Simulation summary

crystal, symmetry, system, functional, remark, result, experiment
ScZrP (scandium zirconium phosphide), P-62m, -, r²SCAN, -, second-order elastic constant C11 233 GPa; second-order elastic constant C12 66.3 GPa; second-order elastic constant C13 82.8 GPa; second-order elastic constant C33 218 GPa; second-order elastic constant C44 104 GPa, -
NiCrTiS4 (nickel chromium titanium sulfide), Imma, temperature: 600 K, r²SCAN, -, cubic anharmonic force as a percentage of the harmonic force at classical thermal displacements 27; percent of heat-carrying phonon scattering due to four-phonon processes 15; 100 × κ_C/(κ_P + κ_C) 11, -
CuSbS3, R-3, holes, r2SCAN + SOC, "The undoped crystal's own electrons and holes change the coefficient by 10 μV/K or more up to 10¹⁸ per cm³ at 300 K, up to 10¹⁹ at 600 K and up to 10²⁰ at 900 K, and the second set's often at heavier doping and lower temperature too. Those values, of which some even have their sign reversed, hang on the gap, and on giving electrons and holes the same relaxation time. r2SCAN usually makes a gap too narrow. HSE06 gives these bands a gap of 0.86 eV", Seebeck coefficient at 900 K and a carrier concentration of 1e+18 cm⁻³ -51 μV K⁻¹; Seebeck coefficient at 900 K and a carrier concentration of 1e+19 cm⁻³ 8 μV K⁻¹; Seebeck coefficient at 900 K and a carrier concentration of 1e+20 cm⁻³ 285 μV K⁻¹; Seebeck coefficient at 900 K and a carrier concentration of 1e+21 cm⁻³ 166 μV K⁻¹, -
Sc-Co-Ni-Al compound Sc2CoNiAl, Imm2, -, r²SCAN, -, second-order elastic constant C44 25.4 GPa; second-order elastic constant C55 68.1 GPa; second-order elastic constant C66 47.1 GPa, -
SrAg2SnSeS3, P1, -, r2SCAN+rVV10, -, second-order elastic constant C24 -5.2 GPa; second-order elastic constant C25 3.5 GPa; second-order elastic constant C26 -3.9 GPa; second-order elastic constant C34 -7.9 GPa; second-order elastic constant C35 8.0 GPa; second-order elastic constant C36 -3.9 GPa, -
α-Zn2V2O7, C2/c, uniaxial [001] strain of -1%, SevenNet-0+D3(BJ) (machine-learned potential), -, V/N 13.4 A^3/atom, unstrained Zn2V2O7 (C2/m): volume 12.71 Å³/atom (diffraction)
ScInGa2N4 (scandium indium gallium nitride), I-4, lattice fixed to that of YInGa2N4, HSE06, -, calculated band gap 2.69 eV, -
AgBiNpS4, Imma, -, r2SCAN+rVV10, -, ΔE to next VB (same spin) 0.30 eV, -
In6IrTeSe, P-62c, -, PET-MAD-S 1.6 (machine-learned potential), -, ΔH_f -0.20 eV/atom, -
benitoite-type BaSi4O9, -, "H interstitial (H_i), at the defect's most favorable μ limit", r2SCAN with HSE06 band edges, -, formation energy ΔE_f with the Fermi level at the center of the bandgap 1.53 eV, -
Sn3TeSe6, P21/m, 119Sn nuclear gamma resonance (NGR) spectrum, r2SCAN+rVV10, -, site-averaged isomer shift δ_IS (CaSnO3 or SnO2 reference) 2.79 mm/s, -
Ca19Ag8N7, Fm-3m, "(100) surface, ending in Ag4N over 5 Ca", r²SCAN, -, isotropic surface stress f (tensile positive) 0.4 N/m, -